DFT results

Compound & Symmetry & Case & Theory & Result & lab value \\
\hline
Ba2CrCl6 & P21/c & - & r²SCAN+U+rVV10 & magnetic moment 0.44 Bohr magnetons per atom & - \\
Ag1 Mn1 Zn4 & P4/mmm, tetragonal & - & r2SCAN & closest Zn–Zn contact distance 2.65 angstrom; Mn–Zn nearest-neighbor distance 2.69 angstrom; Ag–Zn nearest-neighbor distance 2.78 angstrom & - \\
C12H12Cl4CuN2 & P-1, triclinic & - & r²SCAN+rVV10 & unsigned quadrupole coupling constant (QCC) of Cu 39.8 MHz; highest pure quadrupole resonance frequency of copper 19.9 MHz & - \\
Ni1 Tc1 & P4/mmm, tetragonal & (201) surface plane & r2SCAN & specific surface energy 2.68 J m⁻² & - \\
Ca5 La1 & P-6m2, hexagonal & - & r2SCAN & Ca 3d PDOS at E_F (states/eV/Ca atom) 0.31; La 5d PDOS at E_F (states/eV/La atom) 0.45; La 4f PDOS at E_F (states/eV/La atom) 0.042 & - \\
O6 Sn1 Sr1 Te1 & P312, trigonal & Te vacancy (V_Te) & r²SCAN with HSE06 band edges & E(3+/2+) - E_VBM 0.81 eV; E_CBM - E(3+/2+) 3.79 eV; E(2+/+) - E_VBM 2.00 eV; E_CBM - E(2+/+) 2.59 eV; E(−/2−) - E_VBM 3.52 eV; E_CBM - E(−/2−) 1.08 eV & - \\
Cr2 O24 P6 Sn1 Ti3 & P1, triclinic & - & r²SCAN+U shifted to the HSE06 gap & long-wavelength refractive index 1.82; ε_∞ 3.31; real part of the complex refractive index at 589 nm 1.78; long-wavelength birefringence 0.175; birefringence at a wavelength of 589 nm 0.128; optical absorption edge at 1 μm⁻¹ (direct transitions only) 1.59 eV & - \\
MoNi2Pt2 & C2/m & - & r2SCAN & Fermi-level density of states g(E_F) in the presence of SOC 0.78 per eV per atom & - \\
Ba3 In2 O6 & I4/mmm, tetragonal & +2% [110] uniaxial strain & HSE06 & calculated E_g 2.03 eV & unstrained Ba3 In2 O6 (tetragonal, I4/mmm): band gap 2.8 eV (powder) \\
Ca2 N4 Nb1 Ta1 & P2/m, monoclinic & - & r2SCAN & hyperbolic spectral bandwidth Δ(ħω) 0.34 eV; average interband contribution to Im(ε) in the 800–2500 nm range 2.8 & - \\
Hf1 Mn2 Ti3 & P4/mmm, tetragonal & - & r2SCAN & real relative permittivity (n² − k²) at 633 nm -0.68; imaginary dielectric function ε_2(633 nm) 14 & - \\
BaSrF2 & R-3m & +1.5% biaxial strain in the (0001) plane & r2SCAN & volume per atom 28.9 Å3/atom & - \\
Cd1 Ir9 Mg2 & Imm2, orthorhombic & - & r2SCAN & ρ 17.88 g/cm³; average nearest-neighbour interatomic distance 2.675 angstrom; cell length a 8.259 angstrom; lattice constant b 8.870 angstrom; cell parameter along the c axis 4.796 angstrom; average distance from Mg to its 12 nearest neighbors 2.743 angstrom & - \\
MoNbAs3 & C2/m & -2.4% biaxial strain in the (100) plane & r2SCAN & cell length a 13.79 angstrom; lattice constant b 3.224 angstrom; cell parameter along the c axis 9.807 angstrom; ρ 7.716 g/cm³; average nearest-neighbour interatomic distance 2.512 angstrom; shortest Mo–X distance (X in the first shell) 2.488 angstrom & - \\
Ge1 Pd1 Sr2 & Amm2, orthorhombic & lattice parameters set to Ba2PdGe values & r2SCAN & density of states N(E) averaged over approximately E_F ± 0.2 eV 0.535 states/eV per atom; Fermi-surface average of v_F 3.818 10⁵ m/s; directionally averaged bare plasma frequency 2.768 eV; product of resistivity and electron mean free path, averaged over directions 31.52 10⁻¹⁶ Ω m² & - \\
C16H6Cu2N16 & P21/c & - & r²SCAN+rVV10 & C–H nearest-neighbor distance 1.08 angstrom; C–N nearest-neighbor distance 1.17 angstrom; Cu–N nearest-neighbor distance 1.95 angstrom & - \\
B1 H1 O2 & Pna21, orthorhombic & - & r2SCAN & E_form -1.95 eV atom⁻¹ & B1 H1 O2 (phase not stated): formation enthalpy -794.25 kJ/mol, or -2.058 eV/atom (298.15 K) \\
Au1 In1 La2 Te5 & Cmc21, orthorhombic & - & r²SCAN+rVV10 & E_form -1.13 eV atom⁻¹ & - \\
B2 S5 Tl2 & Cmcm, orthorhombic & - & r²SCAN+rVV10 & electron effective mass along the c axis 0.70 m₀; electron effective mass along the a axis 1.4 m₀; effective mass of electrons along the crystallographic b axis 3.3 m₀ & - \\
Nb2 Pd1 Ti3 & P4/mmm, tetragonal & - & r2SCAN & Ti–Pd nearest-neighbor distance 2.77 angstrom; Ti–Nb nearest-neighbor distance 2.80 angstrom & - \\
Hf2 Mn1 Pd9 & P4/mmm, tetragonal & - & r2SCAN & d ln μ/d ln V of the magnetic moment μ 0.16; B 179 GPa & - \\
C11H17FN8O3 & P-1, triclinic & - & r²SCAN+rVV10 & splitting of the top two valence bands 0.00 eV & - \\
MgIr2O6 & P321 & - & HSE06 & calculated E_g 0.00 eV & - \\
Co6 Ga1 Ge1 & P4/mmm, tetragonal & - & r2SCAN & largest atomic magnetic moment 2.00 μ_B; magnetic polarization J 1.193 T; magnitude of the spin polarisation P at the Fermi energy 13 %; energy of the lowest non-ferromagnetic order relative to the ferromagnetic state 96 meV per magnetic atom & - \\
Cu(C4H4N2)(SCN) & P21, monoclinic & - & r²SCAN+rVV10 & hole density-of-states effective mass 4.8 m₀; valence-band effective DOS at 300 K 2.6e+20 cm^-3; splitting of the top two valence bands 0.02 eV & - \\
bcc Sb & - & - & r²SCAN+rVV10 & Fermi-level density of states g(E_F) in the presence of SOC 0.59 per eV per atom & - \\
Ni1 Rh1 Ru1 & Imm2, orthorhombic & - & r2SCAN & free-carrier plasma energy without interband screening 5.72 eV; minimum unscreened ħω_p over polarizations 5.14 eV; energy of the lowest plasmon mode 9.26 eV; localized surface plasmon resonance quality factor −ε_1/ε_2 at 633 nm 0.81; solar-weighted absorptance of an optically thick sample 21 %; T_vis of a 10 nm film 9 % & - \\
Al3 Hf2 Ta2 & P6/mmm, hexagonal & (10-10) surface plane, outermost layer Hf, subsurface 2 Al & r2SCAN & WF 3.62 eV & - \\
Ga1 Ir1 Mg1 Ti1 & F-43m, cubic & T = 600 K & r2SCAN & phonon frequency below which 50% of the heat is carried for a grain size of 100 nm 58 1/cm; phonon frequency below which 90% of the heat is carried for a grain size of 100 nm 144 1/cm & - \\
Mg2 N3 V1 & Cmc21, orthorhombic & Mg on the vanadium site (Mg_V) & HSE06 & E(2−/3−) - E_VBM 2.18 eV; E_CBM - E(2−/3−) 0.88 eV & - \\
Cd4 S3 Te1 & Cm, monoclinic & uniaxially strained by -1.5% along [100], zero transverse strain & Stillinger-Weber (force field) & E(ε) − E(0) 1.970 meV per atom; longitudinal stress in uniaxial tension (+) or compression (−) -1.573 GPa & - \\
Hf6Nb2Mn11 & P-6m2 & - & r2SCAN & magnetic moment 0.00 Bohr magnetons per atom & - \\